Simulation summary

When trigonal TaTiSe4 (space group P-3m1) is calculated with rev-vdW-DF2, the atomic volume is 21.6 Å³ per atom.
When rhombohedral HoCo12B6 (space group R-3m) is calculated with r²SCAN, the maximum ρλ over the transport axes is 17.3 ×10⁻¹⁶ Ω m² and the degree of spin polarization of the current is 53 %.
When V_{As} in orthorhombic Sr3AlAs3 (space group Cmce) (on the 16g position, fractional coordinates 0.16, 0.2, 0.62) is calculated with r2SCAN+rVV10 with HSE06 band edges (remark: further charges may be stable), the ZPL position for electron capture by a center of charge +2 is 1.09 eV, the Franck–Condon relaxation energy on electron trapping by the +2 charge state is 0.42 eV, the average phonon energy for electron capture in charge state +2 is 23 meV, the lower bound on the Huang–Rhys factor S for electron capture in charge state +2 is 18.2, the classical electron capture barrier for charge state +2 is 0.27 eV and the free-to-bound emission peak (radiative electron capture, initial q = +2) is 0.67 eV.
When monoclinic Co2Al9(101) on a rhombohedral InSe(0001) substrate is calculated with r2SCAN+rVV10, the closest atomic contact across the interface is 2.28 Å and the interface dipole potential is -0.91 eV.
When trigonal MgGe2SeCl4 (space group P3m1) is calculated with HSE, the computed direct gap E_g^dir is 2.72 eV and the computed E_g (with SOC) is 2.56 eV.
When monoclinic MgMnV2O6 (space group Cm) is calculated with HSE, the computed direct gap E_g^dir is 3.51 eV.
When orthorhombic SnTl2GeP4 (space group Fmm2) is calculated with LAK (remark: doubtful: it includes the strain energy of another functional's geometry), the enthalpy of formation is 0.22 eV atom⁻¹.
We ran r2SCAN+rVV10 on bcc lithium metal and found that its cohesion energy is 1.62 eV atom⁻¹. In the lab, it shows a cohesive energy of 38 kcal/mol (bcc).
When monoclinic Sr2CaYS4 (space group P2/m) is calculated with r²SCAN (remark: metallic, and in good metals electrons carry most of the heat), the B/G ratio is 1.50, the longitudinal sound velocity is 5.79 km/s, the sound velocity v_T (shear mode) is 3.44 km/s, the average speed of sound is 3.81 km/s, the T_Debye is 391 K and the κ_ph,min is 0.84 W/mK.
We ran revPBE on diaspore (aluminium oxyhydroxide) (space group Pnma) and found that its enthalpy of formation is -2.11 eV atom⁻¹. As measured, AlO(OH) (Pnma) has a formation enthalpy of -1000 kJ/mol, or -2.59 eV/atom (evaluated fit to measured solubilities and phase equilibria).
We ran vdW-DF on tetragonal SrMg2Si2 (space group I4/mmm) (at the lattice parameters of BaMg2Si2) and found that its computed energy gap is 0.00 eV.
When the (110) surface of MgTiZn2 (space group Fm-3m) (4.5 Å film) is calculated with HSE (remark: doubtful: it includes the strain energy of another functional's geometry), the γ_surf is 1.10 J/m².
When 2H-silver aluminate is calculated with r²SCAN, the F_vib(50 K) is 73 meV atom⁻¹, the F_vib(100 K) is 71 meV atom⁻¹, the F_vib(200 K) is 63 meV atom⁻¹, the F_vib(298 K) is 48 meV atom⁻¹, the F_vib(600 K) is -31 meV atom⁻¹ and the F_vib(1000 K) is -192 meV atom⁻¹.
We ran r2SCAN with HSE06 band edges on As_{Se} in monoclinic RuPSe (space group P2_1/c) (under the most favorable growth conditions for the defect) (remark: further charges may be stable) and found that its defect formation energy at the valence band maximum (q = -1) is 0.87 eV.
When RbLiNbCl6 (space group P-31c) is calculated with r2SCAN+rVV10, the saturation magnetisation μ_0M_s is 0.045 T.
When Fm-3m Pd(111) on C2/c Ta2O5(100) is calculated with r2SCAN+rVV10 (remark: this method failed a lab check: work of separation), the ideal work of separation (W_sep) is 1.24 J/m².
We ran r²SCAN on rhombohedral MgCdZn2O4 (space group R3m) (remark: doubtful) and found that its relative permittivity ε_r (electronic contribution, averaged over directions) is 4.484 and its long-wavelength refractive index n_∞ averaged over polarisation directions is 2.118.
When monoclinic K2ThSnSe4 (space group P2/m) is calculated with r²SCAN, the cell parameter a is 7.616 Å, the lattice parameter b is 4.365 Å, the cell length c is 7.933 Å, the density is 4.931 g/cm³, the average distance from each atom to its closest neighbor is 3.034 Å and the conventional-cell β is 108.0 degrees.
We ran r2SCAN+rVV10 on Ba2TeF2 (space group I4/mmm) and found that its mean on-site interatomic force constant (IFC) for Ba is 91 N/m, its mean on-site interatomic force constant (IFC) for Te is 54 N/m and its mean on-site interatomic force constant (IFC) for F is 60 N/m.
When ScPt2Co (space group P4/mmm) is calculated with PBEsol+DMFT, the largest screened d-shell local moment in the paramagnetic phase is 1.301 μB, the largest equal-time local magnetic moment of any d shell is 1.730 μB and the quasiparticle mass renormalisation is 3.419.
We ran r2SCAN+rVV10 with HSE06 band edges on V_{Se} in orthorhombic Cd2ZnSe3 (space group Imm2) (2b lattice site, (x, y, z) = (0, 0.5, 0.72), growth limit where this defect forms most easily) and found that its defect formation energy at mid-gap is 1.50 eV.
When monoclinic Ni2Au8Zn (space group C2/m) is calculated with r²SCAN, the ħω_p is 4.97 eV, the root mean square (RMS) electron velocity on the Fermi surface is 5.75 ×10⁵ m/s, the electrical resistivity times electron MFP is 12.2 ×10⁻¹⁶ Ω m², the minimum unscreened plasma frequency is 4.69 eV, the maximum plasma energy ħω_p is 5.32 eV and the resistivity–mean free path product along the best axis is 11.0 ×10⁻¹⁶ Ω m².
We ran N12 on Bi_{Se} (8-fold site) in tetragonal zirconium diselenide (ZrSe2) (space group P4/nmm) (1/16 substitution) and found that its ΔE_sub is 1.79 eV.
When tetragonal Pt7AlGe2 (space group I4/mmm) is calculated with HSE (remark: doubtful: it includes the strain energy of another functional's geometry), the enthalpy of formation is -0.66 eV atom⁻¹.
When triclinic KMnCl3·2H2O (space group P-1) is calculated with r2SCAN+U, the magnitude of e²qQ/h at the Mn site is 13.4 MHz and the Mn NQR frequency ν_NQR (highest line) is 3.93 MHz.
We ran r²SCAN on Co2NiGe (space group I4/mmm) and found that its magnitude of e²qQ/h at the Ni site is 5.16 MHz, its Ni NQR frequency ν_NQR (highest line) is 2.58 MHz, its electric field gradient V_zz at Ge is -1.24 ×10²¹ V/m², its EFG asymmetry (Ge) is 0.00, its magnitude of e²qQ/h at the Ge site is 5.89 MHz and its Ge NQR frequency ν_NQR (highest line) is 0.981 MHz.
We ran HSE on hexagonal TiWPt6 (space group P-6m2) and found that its lowest zone-center optical phonon frequency (negative if imaginary) is 68.34 cm⁻¹.
We ran r2SCAN+U on rhombohedral RbNp(AsO4)2 (space group R-3) and found that its convex hull distance ΔE_hull is 12 meV atom⁻¹ and its density is 4.75 g/cm³.
We ran r²SCAN on niobium (Nb) and found that its C11 is 253 GPa, its C12 is 138 GPa and its C44 is 12.1 GPa. Experimentally, it has a C11 of 246.5 GPa (bcc, single crystal, 300 K, adiabatic), a C12 of 135 GPa (single crystal, 300 K) and a C44 of 28.7 GPa (single crystal, 300 K).
We ran r2SCAN+rVV10 with HSE06 band edges on Dy_{Y} in monoclinic YSbSe3 (space group P2_1/m) (under the most favorable growth conditions for the defect) and found that its defect formation energy at the valence band maximum (q = 0) is 0.07 eV.
When F-43m LiAlSi(110) on Pn-3m Cu2O(110) is calculated with r2SCAN+rVV10, the closest atomic contact across the interface is 1.82 Å.
When tetragonal Y2Ru5SnB2 (space group P4/mbm) is calculated with r²SCAN, the magnitude of e²qQ/h at the B site is 0.135 MHz and the B NQR frequency ν_NQR (highest line) is 0.075 MHz.